Calculated properties

At the r²SCAN+U level, FeNbF6 (space group P-1) shows a vibrational entropy S_vib at T = 50 K of 20.8 J/(mol K), a vibrational entropy S_vib at T = 100 K of 66.4 J/(mol K), a vibrational entropy S_vib at T = 200 K of 150.4 J/(mol K), a vibrational entropy S_vib at T = 298 K of 213.6 J/(mol K), a vibrational entropy S_vib at T = 600 K of 341.6 J/(mol K) and a vibrational entropy S_vib at T = 1000 K of 440.8 J/(mol K). According to PBEsol+DMFT, the (10-10) surface of hexagonal MoPt5 (space group P-62m) (film thickness 4.1 Å) has an electronic specific heat coefficient Cel/T of 25.686 mJ/(mol K²). At the self-consistent phonons (a learned potential corrected by r²SCAN, on DFT's structure as the potential relaxed it when warm) level, tetragonal HfNb4C4N (space group I4/mmm) (temperature: 300) shows a SCPH vibrational entropy S_vib at room temperature (r2SCAN-corrected potential) of 191 J/(mol K), an onset temperature of phonon stability (SCPH, ML potential corrected to r²SCAN) of 0.0 K and a σ^A (300 K, SCPH, r2SCAN-corrected MLIP, no zero-point motion) of 0.19. At the PBEsol+DMFT level, tetragonal La2TiNbGe2 (space group P-4m2) (under biaxial strain of +2% in the (001) plane) shows an electronic specific heat coefficient Cel/T of 21.312 mJ/(mol K²). At the DFT-r2SCAN level, glassy W55Mo40N5 (remark: a learned potential made the glass; some cells are partly ordered) shows a density of states at the Fermi level of 0.69 per eV per atom and a Sommerfeld parameter γ without mass enhancement of 1.9 ×10⁻⁴ k_B/K per atom. According to DFT-r2SCAN, monoclinic Pt2SnSb3 (space group Pm) has a ΔE_hull of 0.0 meV atom⁻¹, a crystal binding energy relative to isolated atoms of 4.23 eV per atom, a density of states at the Fermi level of 0.23 per eV per atom, a bare Sommerfeld coefficient of 3.18 mJ/(mol K²), a volumetric mass density of 10.22 g/cm^3 and an E_form (SOC) of -0.503 eV per atom. According to DFT-r2SCAN, triclinic MnPd4Au2 (space group P1) has a ΔE_hull of 17 meV atom⁻¹, a crystal binding energy relative to isolated atoms of 4.04 eV per atom, a density of states at the Fermi level of 0.36 per eV per atom, a bare Sommerfeld coefficient of 5.95 mJ/(mol K²), a volumetric mass density of 13.26 g/cm^3 and an E_form (SOC) of -0.265 eV per atom. At the PBEsol+DMFT level, tetragonal Fe2WCSn (space group P4/mmm) (with the lattice vectors of Fe2CrCSn) shows an electronic specific heat coefficient Cel/T of 106.80 mJ/(mol K²). At the DFT-r2SCAN level, ScMgB4 (space group P6/mmm) shows a ΔE_hull of 6 meV atom⁻¹, a crystal binding energy relative to isolated atoms of 5.62 eV per atom, a density of states at the Fermi level of 0.15 per eV per atom, a bare Sommerfeld coefficient of 2.16 mJ/(mol K²) and a volumetric mass density of 3.17 g/cm^3. At the r²SCAN+rVV10 level, trigonal CaCd2Sb2 (space group P-3m1) shows a CV at 50 K of 63.5 J/(mol K), a CV at 100 K of 101.0 J/(mol K), a CV at 200 K of 118.0 J/(mol K), a CV at 298 K of 121.5 J/(mol K), a CV at 600 K of 124.0 J/(mol K) and a CV at 1000 K of 124.5 J/(mol K). At the PET-MAD, harmonic, at constant volume, on a structure that the potential relaxed and DFT didn't level, monoclinic CaIn2TiO6 (space group Pc) shows a harmonic heat capacity at 298 K by a learned potential of 195 J/(mol K). According to DFT-r2SCAN, rhombohedral Sn2AsS (space group R-3m) has a ΔE_hull of 106 meV atom⁻¹, a crystal binding energy relative to isolated atoms of 3.26 eV per atom, a density of states at the Fermi level of 0.49 per eV per atom, a bare Sommerfeld coefficient of 4.64 mJ/(mol K²), a volumetric mass density of 5.99 g/cm^3 and an E_form (SOC) of -0.168 eV per atom. According to DFT-r2SCAN, hexagonal Ti5Si3N (space group P63/mcm) has a ΔE_hull of 0.0 meV atom⁻¹, a crystal binding energy relative to isolated atoms of 5.79 eV per atom, a density of states at the Fermi level of 0.43 per eV per atom, a bare Sommerfeld coefficient of 9.18 mJ/(mol K²) and a volumetric mass density of 4.59 g/cm^3. At the r²SCAN+rVV10 level, rhombohedral CeHBr (space group R-3m) shows a ΔE_hull of 0.0 meV atom⁻¹, a crystal binding energy relative to isolated atoms of 4.09 eV per atom, a density of states at the Fermi level of 0.30 per eV per atom, a bare Sommerfeld coefficient of 2.10 mJ/(mol K²) and a volumetric mass density of 5.23 g/cm^3. According to PBEsol+DMFT, MnGe (space group P213) (+2% biaxial strain in the (111) plane) has an electronic specific heat coefficient Cel/T of 24.06 mJ/(mol K²). Experiment gives unstrained MnGe (P213) a Sommerfeld coefficient of 16 mJ/(mol K²). According to r²SCAN, harmonic, C15 CaNi2 (space group Fd-3m) has an upper-to-lower edge frequency ratio of the lowest phonon band gap (r2SCAN, 1 if no gap) of 1, a ZPVE (r²SCAN) of 31.8 meV atom⁻¹ and a harmonic vibrational entropy at 298 K from r2SCAN of 95.1 J/(mol K).